URuGa<sub>2</sub> [Cmcm] was studied in r²SCAN, where its formation energy equals -0.5 eV per atom.

Within GGA-PBEsol, LaSF (lanthanum sulfofluoride) [P4/nmm] (+3% biaxial strain in the (001) plane) is found to have a volume of 19 Å³ per atom. As measured, unstrained LaSF (P4/nmm) has a volume of 19.09 Å³/atom (diffraction).

Within r2SCAN+rVV10, 1T-cobalt ditelluride is found to have a net magnetic moment of 0.0 μB per atom.

Mo<sub>3</sub>Re [Fm-3m] was studied in GGA-PBEsol, where its logarithmic mean energy of the phonons that couple equals 18.7 meV, its London penetration depth without defects equals 32 nm, its coherence length without defects equals 34 nm, its spread of the superconducting gap over the Fermi surface equals 37 % and its product of λ and the phonons' mean square energy equals 403 meV².